Simulation summary

R3m GeTe(11-20) on P42/mnm TiO2(110)
functional: r2SCAN+rVV10
work per unit area to separate the interface into two free surfaces: 0.38 J/m2
minimum interfacial distance: 1.91 Å
interface dipole: -0.25 eV

NiTiO3 (R32), R32 order with 88% unlike pairs
functional: PBEsol
remark: not the ground state
maximum site-projected spin moment: 1.492 μ_B
lab value: NiTiO3 (R-3): ordered moment 2.25 μB (powder, for Ni, neutron diffraction)

Ta6VFe (#139)
functional: r2SCAN
shear modulus: 65.8 GPa
Young's modulus: 177 GPa
negative ratio of transverse to axial strain: 0.34
crystal density: 14.9 g cm⁻³
bulk modulus under hydrostatic loading: 186 GPa
universal anisotropic index: 0.05

V4Mo (#166), at 12 GPa
functional: TM
calculated band gap: 0.00 eV